HSE06 + spin-orbit coupling predicts that mobile electrons in BiB$_{2}$O$_{4}$F in No. 145 has a Seebeck coefficient at 300 K (doping 1e+18 per cm³) of -685 μV/K, a Seebeck coefficient at 300 K (doping 1e+19 per cm³) of -487 μV/K, a Seebeck coefficient at 300 K (doping 1e+20 per cm³) of -289 μV/K and a Seebeck coefficient at 300 K (doping 1e+21 per cm³) of -97 μV/K. HISS predicts that CoZn in No. 221 (remark: doubtful) has a largest spin moment on one atom of 1.918 μB. r²SCAN gives RbHg3F9 in P6/mmm a unscreened plasma energy of free electrons of 2.81 eV, a least unscreened plasma energy over polarisations of 2.35 eV, a lowest plasmon of 2.45 eV, a width of clear window above plasmon of 2.28 eV, a sunlight absorbed by an opaque piece of 51 % and a daylight through a 10 nm film of 97 %. r²SCAN predicts that V$_{7}$Cr in No. 139 has a largest spin moment within a sphere of 0.53 μB. SevenNet-0 (machine-learned potential) gives ZrSe in No. 186 an energy relative to the P-6m2 structure of 380.0 meV/atom. r²SCAN predicts that Hf3ZrSi2 in Fmm2 has a bulk modulus of 144 GPa. r²SCAN predicts that Cu$_{2}$NiAl in No. 123 has a field gradient Vzz (Cu) of -3.21 ×10²¹ V/m², a field gradient's asymmetry (Cu) of 0.79, a quadrupole coupling size (Cu) of 17.1 MHz, a highest NQR line (Cu) of 9.36 MHz, a field gradient Vzz (Ni) of -3.02 ×10²¹ V/m² and a field gradient's asymmetry (Ni) of 0.00. r²SCAN predicts that Ni$_{8}$P$_{2}$S in No. 12 has a mean Bader charge (Ni) of 0.19 e, a mean Bader charge (P) of -0.38 e and a mean Bader charge (S) of -0.73 e. r2SCAN+rVV10 gives MgIr$_{2}$ in No. 63 a volume of 15 Å³/atom. Experimentally, MgIr2 (P63/mmc) has a volume of 16.17 Å³/atom (diffraction). MACE-MPA-0 (machine-learned potential) gives Ca6HfS8 in Fm-3m a shear modulus (Hill average) of 32.96 GPa, a Young's modulus (Hill average) of 81.26 GPa, an elastic constant C11 of 105.2 GPa, an elastic constant C12 of 23.42 GPa, an elastic constant C44 of 28.52 GPa and a Poisson's ratio (Hill average) of 0.233. MS0 gives Ca$_{2}$AlCrF$_{10}$ in No. 2 (remark: doubtful: it includes the strain energy of another functional's geometry) an energy of mixing from CaCrF5 and CaAlF5 in the C2/c structure of 0.965 meV/atom. r2SCAN+U gives SrCu$_{2}$(BO$_{3}$)$_{2}$ in No. 140 a largest spin moment within a sphere of 0.68 μB. PET-MAD-S 1.6 (machine-learned potential) predicts that Ti3Ru in Immm (-2% biaxial strain in the (001) plane) has an energy relative to the unstrained cell of 10.89 meV/atom and a mean in-plane stress, positive in tension of -5.510 GPa. HSE06 + spin-orbit coupling predicts that HgGeS in No. 156 has a undoped Seebeck coefficient (600 K) of -259 μV/K and a undoped Seebeck coefficient (900 K) of -176 μV/K. r2SCAN+rVV10 with HSE06 band edges gives a bromine monovacancy in CuHgSeBr in No. 51 (2e (0.25, 0, 0.05), μ$_{i}$ from equilibrium with the host's decomposition phases) (remark: further charges may be stable) a formation energy with Fermi level at valence band top (charge +1) of 0.33 eV and a formation energy with Fermi level at valence band top (charge -1) of 4.38 eV. MACE-MPA-0 (machine-learned potential) predicts that InGa$_{4}$Al$_{2}$As$_{7}$ in No. 160 has an energy of formation of -0.4 eV/atom. GGA-PBEsol gives tetragonal LuSb2O4Cl in P4/mmm an energy of formation of -2.1 eV/atom. MS-B86bl predicts that a 2D slab of NbPo$_{2}$H in No. 160 (1 ML) has a surface electron affinity of 3.2 eV. HSE gives ZnIn$_{2}$S$_{2}$Se$_{2}$ in No. 1 (pressurized to 6 GPa) a volume of 23 Å³/atom. r2SCAN+D3(BJ) predicts that Se substituting for S (site 1 of 3) in Ga4TeS3 in Cm (1 in 12) has a calculated widest gap near the Fermi level of 1.519 eV and a calculated gap between filled and empty levels of 1.519 eV. r²SCAN predicts that D022 VPt3 in I4/mmm has a rms displacement along one axis at 0 K (V) of 0.042 Å and a rms displacement along one axis at 0 K (Pt) of 0.028 Å. r²SCAN predicts that AgSeF$_{6}$ in No. 225 has a mean Bader basin volume (Ag) of 17.3 Å³, a mean Bader basin volume (Se) of 8.2 Å³ and a mean Bader basin volume (F) of 15.7 Å³. r²SCAN predicts that La on Hf's site next to Si on Hf's site in HfSiO4 in I41/amd has a binding energy (positive if they attract) (La_Hf(-1) + Si_Hf(+1) → La_Hf–Si_Hf(0)) of 0.68 eV, a binding energy (positive if they attract) (La_Hf(-1) + Si_Hf(0) → La_Hf–Si_Hf(-1)) of 0.37 eV, a binding energy (positive if they attract) (La_Hf(-1) + Si_Hf(-1) → La_Hf–Si_Hf(-2)) of 0.12 eV and a binding energy (positive if they attract) (La_Hf(-1) + Si_Hf(-2) → La_Hf–Si_Hf(-3)) of -0.28 eV. r2SCAN+rVV10 predicts that YBe$_{2}$(BO$_{3}$)$_{2}$(OH) in No. 5 has a calculated band gap of 6.0 eV. SCAN gives MgNi2Al in P4/mmm a density of states within about 0.2 eV of the Fermi level of 0.495 states/eV per atom and a mean Fermi velocity of 4.933 10⁵ m/s. B3LYP predicts that SnHg$_{4}$Se$_{5}$ in No. 82 (fixed SnCd$_{4}$Se$_{5}$ cell) has a calculated band gap of 1.5 eV. HSE gives Ba$_{2}$MgSi$_{2}$O$_{7}$ in No. 113 a calculated band gap of 6.3 eV. In the lab, Ba2MgSi2O7 (phase not stated) shows a band gap of 7.44 eV (approximate, host of Eu-doped phosphor, photoluminescence excitation). HSE predicts that Zr$_{2}$PtS$_{2}$Se$_{4}$ in No. 156 (remark: doubtful: it includes the strain energy of another functional's geometry) has an energy of formation of -1.2 eV/atom. PBEsol+DMFT predicts that Li$_{3}$CoC$_{4}$ in No. 71 has a largest lasting moment of a d shell in the paramagnet of 0.339 μB, a largest instantaneous moment of a d shell of 1.362 μB and a mass enhancement of the quasiparticles of 1.688. r2SCAN+rVV10 gives Zr$_{3}$Co$_{4}$Ge$_{4}$ in No. 71 a volume of 15 Å³/atom. r2SCAN+U+rVV10 gives Mn5SnO12 in C2/m (at 600 K) a lattice thermal conductivity within one 100 nm grain (a) of 22 W/(m K), a lattice thermal conductivity within one 100 nm grain (b) of 20 W/(m K) and a lattice thermal conductivity within one 100 nm grain (c) of 1.4 W/(m K). r2SCAN+SOC predicts that the neutral hydrogen interstitial in Hf$_{4}$NbC$_{2}$N$_{3}$ in No. 107 (vs. pure elements, 50 atoms/cell) (remark: doubtful: it includes the strain energy of another functional's geometry) has a defect formation energy of 1.4 eV.